Computed values

r2SCAN predicts that K2NaFeF6 [Fm-3m] (on the lattice of Rb2NaFeF6) has a calculated band gap of 2.88 eV. HSE06 gives Cs4UO5 [I4/m, no. 87] a calculated band gap of 3.36 eV. r2SCAN gives Na2AgBi [R3m] a calculated band gap of 0.00 eV. DD-RSH-CAM with spin-orbit coupling gives ZnGeF6 [R-3, no. 148] a calculated band gap of 11.95 eV. r2SCAN+rVV10 predicts that Cs3Zr4Se8 [Pm] has a calculated band gap of 0.00 eV. PW91 predicts that Na2O [Fm-3m] has a calculated band gap of 2.02 eV. r2SCAN+U gives MnBr2 [P-3m1] a calculated band gap of 3.59 eV. Experimentally, MnBr2 (P-3m1) has a band gap of 4.4 eV (film, 1 layer, 1.7 K, scanning tunnelling spectroscopy). r2SCAN+rVV10 predicts that HgIn2SeS3 [P1, no. 1] has a calculated band gap of 1.33 eV. HSE06@PBE predicts that GeSiC2 [R3m] (-1.2% biaxial strain in the (11-20) plane) has a calculated band gap of 0.99 eV. PBE predicts that TiSiRu2 [P4/mmm, no. 123] has a calculated band gap of 0.00 eV. In the lab, TiSiRu2 (Fm-3m) shows a band gap of 0.24 eV (polycrystal). r2SCAN+rVV10 gives AlSeCl [P21/m, no. 11] a calculated band gap of 3.75 eV. r2SCAN gives NaHoS2 [R-3m] (remark: 4f levels left out) a calculated band gap of 2.70 eV. HSE06+D3(BJ) predicts that CaSTe4 [Cmcm, no. 63] has a calculated band gap of 0.00 eV. HSE06 predicts that AgP4Br [P21, no. 4] has a calculated band gap of 1.12 eV. optB86b-vdW gives antifluorite Be2C ([111] axis strained by +1.6%, remaining dimensions unchanged) a calculated band gap of 1.22 eV. HSE06 predicts that NaTaSeS [P3m1, no. 156] has a calculated band gap of 0.82 eV.